Calculated properties

With r²SCAN+rVV10, we obtain for orthorhombic La3YSe4 (Cmmm) a CIE L* of 63, an a* of 3, a CIELAB b* (+ yellow, − blue) of 25 and a C* value in CIELAB color space of 25. With r2SCAN, we obtain for tetragonal La2ScRh3Sb4 (P-4m2) an E_f of -0.99 eV per atom. Calculations on a sheet of Hf2Zr2S5Te3 (Pm) (3 layers) with r²SCAN+D3(BJ) yield a density of states N(E) averaged over approximately E_F ± 0.2 eV of 0.109 states/eV per atom. With r²SCAN+rVV10, we obtain for orthorhombic Na2LiInBr4 (Cmcm) an electron density-of-states effective mass of 2.3 mₑ, a N_C (300 K) of 8.7e+19 cm^-3, an energy distance from the lowest conduction band to the next of 0.00 eV, an effective mass (holes) of 3.2 mₑ, a m*_DOS,h of 7.1 mₑ and a N_v at 300 K of 4.7e+20 cm^-3. Calculations on monoclinic Sr11Os4O24 (C2/c) with HSE06 yield a maximum absolute local magnetic moment on Os (atomic-sphere integration) of 0.88 μ_B. Calculations on rhombohedral MgLu2GeO6 (R3) ((0001) plane strained biaxially by +1.2%) with r2SCAN yield a softest optical mode frequency at q = 0 (negative if unstable) of 120.6 cm^-1, a direction-averaged optical dielectric constant of 3.871, an orientationally averaged refractive index in the long-wavelength limit of 1.967 and a Δn (n_e − n_o) of -0.050. With r²SCAN+rVV10, we obtain for a nanosheet of orthorhombic ordered GeS0.25Se0.75 (Cmc2_1) (number of layers: 1) (remark: doubtful: it relaxed to a cell whose proportions differ from the given one's by over 8%) a cleavage energy of 0.46 J/m². With r2SCAN, we obtain for orthorhombic BaMg4Cu (Pmma) an elastic constant C44 of 24.7 GPa, an elastic constant C55 of 13.9 GPa and an elastic constant C66 of 31.8 GPa. With r2SCAN, we obtain for tetragonal LaCoRhP2 (I-4m2) a magnetic moment of 0.00 μB per atom. Calculations on Sr2MnZn2As2O2 (I4/mmm) with r2SCAN yield an elastic constant C11 of 144 GPa, an elastic constant C12 of 89.9 GPa, an elastic constant C13 of 34.0 GPa, an elastic constant C33 of 91.8 GPa, an elastic constant C44 of 45.0 GPa and an elastic constant C66 of 58.2 GPa. Calculations on orthorhombic Mg14MnFeO16 (Pmmm) with r²SCAN+U yield a modulus of rigidity of 122 GPa, an E of 293 GPa, a Poisson's ratio (μ) of 0.21, a density of 3.86 g/cm^3, a bulk modulus B of 166 GPa and an elastic anisotropy (universal index) of 0.13. Calculations on monoclinic LaSe2F (Cm) with r²SCAN shifted to the HSE06 gap yield a computed optical absorption onset relative to E_g of 0.83 eV, a threshold energy for direct absorption of 10 per micrometer of 2.86 eV, an α at 589 nm (direct transitions only) of 2.6 per μm and a maximum theoretical PV efficiency for a 0.5-micrometer-thick absorber (direct absorption only) of 16.5 %. With r²SCAN+rVV10, we obtain for monoclinic LaAc2ThP4 (P2/m) a ρλ along the worst axis of 32.2 ×10⁻¹⁶ Ω m². Calculations on monoclinic Hf2PdSi2 (C2/m) with PET-OMat-S (machine-learned potential) yield a mean atomic volume of 16.7 Å³/atom. Calculations on tetragonal Hf2FePt (P4/mmm) with r2SCAN yield a size of the spin moment per hafnium atom with spin-orbit interaction included of 0.19 μ_B, a size of the spin moment per iron atom with spin-orbit interaction included of 1.80 μ_B and a net spin magnetic moment including spin–orbit interaction of 1.06 μB per formula unit. Calculations on rhombohedral Sc8Ge3Te4Se (R-3m) with r2SCAN yield a NN Sc–Ge separation of 2.70 Å, a NN Sc–Se separation of 2.78 Å and a NN Sc–Te separation of 2.94 Å. Calculations on trigonal CsHgBr3 (P3_121) with r²SCAN+rVV10 yield a mean atomic volume of 36.0 Å³/atom. Experimentally, CsHgBr3 (P32) has a volume of 37.04 Å³/atom (296 K, diffraction). Calculations on C15 TaCo2 (Fd-3m) with rVV10 yield a magnetic moment of 0.21 μB per atom. With r2SCAN, we obtain for rhombohedral CaMg2Al9 (R-3m) a CIE L* of 91, an a* of 0.00, a CIELAB b* (+ yellow, − blue) of 0.00 and a C* value in CIELAB color space of 0.00. Calculations on orthorhombic V4Rh3Pt (Pmma) with r2SCAN yield a N(E_F) of 0.92 per eV per atom. With r²SCAN shifted to the HSE06 gap, we obtain for monoclinic Na2MgThS4 (P2/m) a threshold energy for direct absorption of 1 per micrometer of 3.67 eV, a computed optical absorption onset relative to E_g of 0.53 eV, a threshold energy for direct absorption of 10 per micrometer of 4.17 eV, an α at 589 nm (direct transitions only) of 0.00 per μm and a maximum theoretical PV efficiency for a 0.5-micrometer-thick absorber (direct absorption only) of 0.8 %. With HSE06+D3, we obtain for trigonal MnWO4(SeO3) (P-3) (remark: the magnetic order is undecided) a largest atomic magnetic moment of 2.69 μ_B, a saturation magnetic polarisation J_s of 0.27 T and an energetic preference for ferromagnetism over the lowest-lying alternative ordering of 0.0 meV per magnetic atom. Calculations on rhombohedral Ba3V2Se8 (R-3m) with r²SCAN+rVV10 yield a mean atomic volume of 29.3 Å³/atom. With HSE06, we obtain for mobile electrons in rhombohedral TlTbSe2 (R-3m) a Seebeck coefficient at 300 K and a carrier concentration of 1e+18 cm⁻³ of -626 μV K⁻¹, a Seebeck coefficient at 300 K and a carrier concentration of 1e+19 cm⁻³ of -428 μV K⁻¹, a Seebeck coefficient at 300 K and a carrier concentration of 1e+20 cm⁻³ of -234 μV K⁻¹ and a Seebeck coefficient at 300 K and a carrier concentration of 1e+21 cm⁻³ of -76 μV K⁻¹. With rev-vdW-DF2, we obtain for monoclinic Bi3SbTe2 (C2/c) a density of 8.41 g/cm^3 and a total density of states (TDOS) at E_F of 0.61 per eV per atom. Calculations on a hole trapped by its own lattice distortion in stannite Ag2CdGeSe4 with r²SCAN+rVV10 (remark: no self-trapped carrier was found) yield a self-trapping energy E_ST of 0.00 eV. With LAK, we obtain for zircon-type holmium phosphate an E_f of -3.32 eV per atom. Measurements on it find a formation enthalpy of -1972 kJ/mol (powder, 298.15 K, oxide-melt solution calorimetry). Calculations on monoclinic PmHoO2Te (P2_1/m) with r²SCAN shifted to the HSE06 gap (remark: 4f levels left out) yield a computed optical absorption onset relative to E_g of 0.75 eV, a threshold energy for direct absorption of 10 per micrometer of 3.84 eV, an α at 589 nm (direct transitions only) of 0.00 per μm and a maximum theoretical PV efficiency for a 0.5-micrometer-thick absorber (direct absorption only) of 1.8 %. With HSE06, we obtain for trigonal Ag3Al2GaSe6 (P31m) an E_f of -0.58 eV per atom. Calculations on La on Sr's site in Sr3Al3Ge2SbO14 (P321) (in the growth that favours it most) with r²SCAN with HSE06 band edges yield a formation energy for E_F in the middle of the band gap of -0.55 eV. Calculations on hexagonal manganese(II) oxide (P6_3/mmc) with r²SCAN+U yield a mean atomic volume of 12.7 Å³/atom. In experiments on MnO (Fm-3m), the volume is 10.99 Å³/atom (diffraction). Calculations on tetragonal SrZn2Ge2 (I4/mmm) with r2SCAN yield a N(E_F) of 0.17 per eV per atom.